We ran r²SCAN+rVV10 on lanthanum monotelluride [No. 194] and found that its average volume per atom is 34.6 Å³/atom. Experiment gives LaTe (Fm-3m) a volume of 33.11 Å³/atom (diffraction).
We ran r2SCAN meta-GGA on BaZn2Ga3 [No. 191] and found that its E_f is -0.29 eV per atom.